Computed values

formula & symmetry & case & method & remark & result & expt. \\
\hline
LiIrB & Fddd, #70 & (001) slab, top layer 2 Li, then Ir & DFT (r2SCAN) & - & workfunction 3.36 eV & - \\
Pd$_5$Pt$_2$Zn$_2$ & Cc, #9 & - & DFT (r2SCAN) & - & mean Pd Bader volume 15.2 Å³; mean Pt Bader volume 17.4 Å³; mean Zn Bader volume 10.8 Å³ & - \\
Sc4NiIn12 & Im-3m & - & DFT (r2SCAN) & - & optical absorption per unit volume of a small spherical particle in water between 400 and 700 nm 12 μm²/μm³; optical absorption per unit volume of a small spherical particle in water between 700 and 1350 nm 3.8 μm²/μm³ & - \\
In2O3 & Pbcn & +3% biaxial strain in the (010) plane, other dimensions held & DFT (PBEsol) & without LO-TO splitting & maximum zone-center phonon frequency (no LO-TO splitting) 543 cm^-1 & unstrained In2O3 (cubic bixbyite, Ia-3): highest zone-centre phonon 628 cm⁻¹ (powder, 300 K, Raman scattering) \\
CaY$_4$Se$_5$ & I4/m, #87 & - & DFT (r2SCAN) & metallic, and in good metals electrons carry most of the heat & bulk-to-shear modulus ratio 1.92; longitudinal acoustic velocity 4.92 km/s; v$_t$ 2.73 km/s; Debye sound velocity v$_D$ 3.04 km/s; Debye temperature 313 K; minimum lattice thermal conductivity κ$_{min}$ 0.69 W/m-K & - \\
HfMnB$_4$ & Pbam, #55 & - & DFT (r2SCAN) & - & volume 8.8 Å³ per atom & - \\
CaAgAu2 & Cmcm & - & DFT (r2SCAN) & - & density of states at the Fermi energy including spin-orbit interaction 0.29 per eV per atom & - \\
ordered MgSnSb$_{0.5}$P$_{0.5}$As & P1, #1 & (2,2) superlattice & DFT (PBEsol) & - & volume 28.3 Å³ per atom & - \\
ordered AlSe$_{0.5}$S$_{0.5}$ & P3m1, #156 & - & r²SCAN with independent particles and HSE06's gap, where absorption reaches 1 per μm & by direct transitions alone, 0.08 eV above the indirect gap & optical absorption edge taken at α = 1 μm⁻¹ 1.06 eV & - \\
ordered NbW$_{0.5}$Mo$_{0.5}$ & P4mm, #99 & - & PBEsol+DMFT & - & largest persistent d-electron local moment in the paramagnet 0.086 μ_B; maximum short-time (τ = 0) d-shell moment 1.735 μ_B; quasiparticle mass enhancement 1/Z 1.069 & - \\
CdSnAsP & I2$_1$2$_1$2$_1$, #24 & holes & HSE06 + spin-orbit coupling & - & S (600 K, doping 1e+18 cm⁻³) 566 μV K⁻¹; S (600 K, doping 1e+19 cm⁻³) 372 μV K⁻¹; S (600 K, doping 1e+20 cm⁻³) 199 μV K⁻¹; S (600 K, doping 1e+21 cm⁻³) 82 μV K⁻¹ & - \\
Sr$_4$Fe$_3$MoO$_{12}$ & Im$\bar{3}$m, #229 & - & r²SCAN+U & - & NN Mo–O separation 1.89 Å; NN Fe–O separation 1.96 Å; NN Sr–O separation 2.77 Å & - \\
EuO2 & C2/m & - & DFT (r2SCAN) & - & largest local spin moment inside an integration sphere 5.98 μ_B & - \\
Mg$_3$Cu$_4$Ge$_2$ & P$\bar{6}$2m, #189 & - & DFT (r2SCAN) & metallic, and in good metals electrons carry most of the heat & bulk-to-shear modulus ratio 2.68; longitudinal acoustic velocity 4.91 km/s; v$_t$ 2.45 km/s; Debye sound velocity v$_D$ 2.75 km/s; Debye temperature 329 K; minimum lattice thermal conductivity κ$_{min}$ 0.88 W/m-K & - \\
Sn$_5$GeSiC$_3$ & Cm, #8 & - & HISS & - & computed E$_{gap}$ 0.00 eV & - \\
La2Fe3Co & R-3m & - & DFT (r2SCAN) & - & ε″ (interband, 3 eV) 20; ε″ (interband, 5 eV) 7.0 & - \\